{"formula": "CoPd3As2", "sg": "Ibam", "xc": "r2SCAN meta-GGA", "energy above the hull (EAH) [meV/atom]": 39, "E_coh [eV atom⁻¹]": 4.08, "DOS at the Fermi level [per eV per atom]": 0.38, "bare Sommerfeld coefficient [mJ/(mol K²)]": 5.40, "density ρ [g/cm3]": 9.71}
{"formula": "RuSc4", "sg": "R-3m", "xc": "PBEsol+DMFT", "γ [mJ/(mol K²)]": 13.340}
{"formula": "Pt4Sr3As4", "sg": "Immm", "xc": "r2SCAN meta-GGA", "energy above the hull (EAH) [meV/atom]": 74, "E_coh [eV atom⁻¹]": 4.58, "DOS at the Fermi level [per eV per atom]": 0.29, "bare Sommerfeld coefficient [mJ/(mol K²)]": 7.4, "density ρ [g/cm3]": 9.07, "formation enthalpy with spin-orbit coupling [eV atom⁻¹]": -0.957}
{"formula": "Laves phase Fe3U2Ge", "xc": "r2SCAN meta-GGA", "energy above the hull (EAH) [meV/atom]": 11, "E_coh [eV atom⁻¹]": 4.95, "DOS at the Fermi level [per eV per atom]": 1.07, "bare Sommerfeld coefficient [mJ/(mol K²)]": 15.18, "density ρ [g/cm3]": 12.67, "formation enthalpy with spin-orbit coupling [eV atom⁻¹]": -0.180}
{"formula": "Co3As", "sg": "Cmcm", "xc": "r2SCAN meta-GGA", "energy above the hull (EAH) [meV/atom]": 137, "E_coh [eV atom⁻¹]": 4.23, "DOS at the Fermi level [per eV per atom]": 0.52, "bare Sommerfeld coefficient [mJ/(mol K²)]": 4.92, "density ρ [g/cm3]": 8.68}
{"formula": "t-VLaO4", "xc": "r2SCAN meta-GGA", "minimum optical phonon frequency ω_min at the Γ point (imaginary modes negative) [cm⁻¹]": 84.49, "directionally averaged linear coefficient of thermal expansion (CTE) at 300 K [ppm/K]": 2.710, "Gruneisen gamma at 300 K": 0.440, "constant-pressure heat capacity at 300 K [J/(mol K)]": 113.10, "S_298.15 [J/(mol K)]": 125.70, "expt.": "VLaO4 (P21/c): linear thermal expansion coefficient 9.74 10⁻⁶/K (303 to 1173 K, high-temperature powder XRD)"}
{"formula": "V2O5", "sg": "Pnma", "xc": "r2SCAN+rVV10", "phonon entropy Sph(50 K) [J/(mol K)]": 9.1, "phonon entropy Sph(100 K) [J/(mol K)]": 32.2, "phonon entropy Sph(200 K) [J/(mol K)]": 83.3, "phonon entropy Sph(298 K) [J/(mol K)]": 126.7, "phonon entropy Sph(600 K) [J/(mol K)]": 225.4, "phonon entropy Sph(1000 K) [J/(mol K)]": 308.7, "expt.": "V2O5 (Pmmn): standard entropy 31.3 cal/(mol K) (298.15 K)"}
{"formula": "Ca3PdZn2", "sg": "Pnma", "xc": "r2SCAN meta-GGA", "energy above the hull (EAH) [meV/atom]": 16, "E_coh [eV atom⁻¹]": 2.63, "DOS at the Fermi level [per eV per atom]": 0.64, "bare Sommerfeld coefficient [mJ/(mol K²)]": 9.00, "density ρ [g/cm3]": 3.80}